r2SCAN, Reuss's bound at 300 K run on Fe₃Co [P4/mmm] finished: Reuss bulk modulus K_R at 300 K (r2SCAN) = 184.1 GPa
r²SCAN run on TiFeCoAl [F-43m] finished: elastic shear modulus = 149 GPa, Young's modulus E = 361 GPa
r2SCAN+rVV10 with HSE06 band edges run on cubic V₃Sn(111) on top of rhombohedral CsICl₂(01-12) (remark: this method failed a lab check: a barrier's change between two metals on one substrate) finished: electron barrier height = 0.909 eV, hole barrier height = 2.30 eV
DFT-LDA run on Cs₂LiFeCl₆ [Fm-3m] (remark: not the ground state; doubtful) finished: harmonic average of the effective mass of holes over crystal directions = 1.115 m₀
r²SCAN run on InGaCdO₄ [Imma] finished: theoretical E_g = 1.71 eV
r²SCAN run on AmZnSbO [P4/nmm] finished: partial DOS of Am 6d states at E_F per eV and Am atom = 0.092, partial DOS of Am 5f states at E_F per eV and Am atom = 1.57, partial DOS of Zn 3d states at E_F per eV and Zn atom = 0.012, partial DOS of Sb 5s states at E_F per eV and Sb atom = 0.011, partial DOS of Sb 5p states at E_F per eV and Sb atom = 0.45, partial DOS of O 2p states at E_F per eV and O atom = 0.17
r2SCAN+rVV10 run on TaCo₃CuAs₄ [Pm] finished: density ρ = 8.97 g/cm³, energy relative to the most stable decomposition products = 201 meV/atom, cohesion energy = 4.52 eV/atom, total density of states (TDOS) at E_F = 0.39 per eV per atom
vdW-DF2 run on Nb [Im-3m], -0.75% strain applied along the [001] axis finished: N(E) within ~0.2 eV of E_F = 1.713 states/eV per atom, mean Fermi speed = 5.034 10⁵ m/s, free-carrier plasma energy averaged over all directions = 8.616 eV, ħω_p,ab = 8.586 eV, ω_p ∥ c = 8.676 eV, ⟨ρλ⟩ (orientational average) = 4.107 10⁻¹⁶ Ω m²; vs experiment: unstrained Nb (Im-3m): plasma energy = 7.21 eV (from infrared Drude fit, optical), plasma energy = 7.91 eV (from infrared Drude fit, optical), product of resistivity and mean free path = 3.72 10⁻¹⁶ Ω m² (the material constant of Mayadas et al.)
r2SCAN+D4 run on Na₆OSe₂ [P-3m1] finished: formation enthalpy = -1.25 eV/atom
r2SCAN+U shifted to the HSE06 gap run on Bi2MgMnO6 [P21/c] finished: refractive index for 589 nm light polarised parallel to the b-axis = 2.68, refractive index at 589 nm for light polarized nearly perpendicular to the ab plane = 2.71, index of refraction at 5° to the a-axis for a wavelength of 589 nm = 2.77
HSE06 + SOC run on KMo₃Se₃ [P6₃/m], holes finished: peak τ-scaled power factor σS²/τ at 600 K = 1.2 ×10¹⁰ W/(m K² s), peak τ-scaled power factor σS²/τ at 900 K = 0.21 ×10¹⁰ W/(m K² s)
r²SCAN run on Sr₂Pd₂ZnAl [Ibam] finished: density of states at the Fermi energy = 0.51 per eV per atom
r2SCAN+rVV10 run on Cu₂GeTe₃ [P1] finished: Drude plasma energy ħΩ_p = 1.17 eV, rms Fermi velocity ⟨v_F²⟩^(1/2) = 2.68 ×10⁵ m/s, ρ_0 × λ = 102 ×10⁻¹⁶ Ω m², min. plasma freq. = 1.04 eV, maximum plasma energy ħω_p = 1.27 eV, ρ_0λ along the best axis = 88.2 ×10⁻¹⁶ Ω m²
r2SCAN+rVV10 run on MnAuTe₂ [R-3m] finished: formation enthalpy = -0.21 eV/atom
HSE run on In₅P₃Te₃ [Cm] finished: theoretical smallest valence-to-conduction band separation at the same k-point = 1.12 eV, theoretical electronic band gap E_g with SOC included = 0.93 eV, density ρ = 5.26 g/cm³, energy relative to the most stable decomposition products = 48 meV/atom
r²SCAN run on Mg6Ir2Au [P-3m1] finished: volume per atom = 16.9 Å3/atom